Computed values

Formula, Symmetry, System, Theory, Remark, Volume [Å³/atom], experiment
Cs2SnP2Se6, P21/c, -, GGA-PBE, -, 36.1, "volume = 32.97 Å³/atom (293 K, diffraction)"
Zr3GeO8, I-42m, -, GGA-PBEsol, -, 10.9, volume = 10.91 Å³/atom (diffraction)
ScPt6Cu, P4/mmm, -, r²SCAN, -, 15.1, -
Li2GeSe3, Imm2, -, r²SCAN, -, 23.6, -
calcium nitride hydride, Fd-3m, -, r²SCAN, -, 15.9, "volume = 16.28 Å³/atom (293 K, diffraction)"
ruthenium disulfide, Pnnm, -, r²SCAN, -, 15.4, RuS2 (Pa-3): volume = 14.72 Å³/atom (diffraction)
Li2CdSiS2Se2, Cc, (001) plane strained biaxially by +1.5%, r²SCAN, -, 22.6, -
LiIrS2, R-3m, -, r²SCAN, -, 16.1, -
Ag2CdSnSe2S2, Pm, -, HSE, -, 26.8, -
LaHfGa, P4/nmm, -, r²SCAN, -, 26.0, -
Ba3SrFe2Se9, P3m1, at 3 GPa, r²SCAN, not the ground state, 27.6, -
CaPb2WO6, C2/m, -, GGA-PBEsol, -, 14.0, -
PtCu, P4/mmm, -, PET-MAD-S 1.6 (machine-learned potential), -, 13.5, -
Li2AuCd2, C2/m, -, r²SCAN, -, 17.7, -
Ba3Be2As4, C2/m, -, PET-MAD-S 1.6 (machine-learned potential), -, 26.6, -
C4H12N6O3, P-1, -, r²SCAN+rVV10, -, 8.5, "volume = 9.00 Å³/atom (184 K, diffraction)"
NbVCl6, P2/m, -, r²SCAN+U+rVV10, -, 23.4, -
CaLaCuFeO5, P4mm, -, r²SCAN+U, -, 12.2, -
CdSc2CSn, P4/mmm, -, MACE-MPA-0 (machine-learned potential), -, 18.5, -
AlB2-type uranium diboride, -, -, r²SCAN+D4+SOC, -, 10.9, volume = 11.28 Å³/atom (diffraction)
CaCe2O4, Fd-3m, -, r²SCAN, -, 17.9, -
ordered Ba0.5Ca0.5Al2Se2Te2, C222, -, GGA-PBEsol, -, 29.6, -
Ti3IrO, Cmcm, -, r²SCAN, -, 13.4, -
SrFe2(PO4)2·2H2O, C2/m, -, r²SCAN+U, -, 10.0, -
La2PuTaN5, Cmc2_1, -, r²SCAN, -, 15.4, -
LiAu2, Fd-3m, -, BLYP, -, 21.0, -
ScTiFe4, F-43m, -, SOGGA, doubtful, 12.8, -
MgNiPuO6, C2/c, -, r²SCAN+U, -, 11.3, -
BeSnSb2, I-42d, -, SCAN+rVV10, -, 27.8, -
CsNa2Be6(BO3)5, C2, -, r²SCAN, -, 11.2, "volume = 11.24 Å³/atom (293 K, diffraction)"
InAlP2, P3m1, -0.75% uniaxial strain along [0001], GFN1-xTB (tight binding), -, 23.7, -
MgHf3Mo, P4/nmm, -, r²SCAN, -, 20.8, -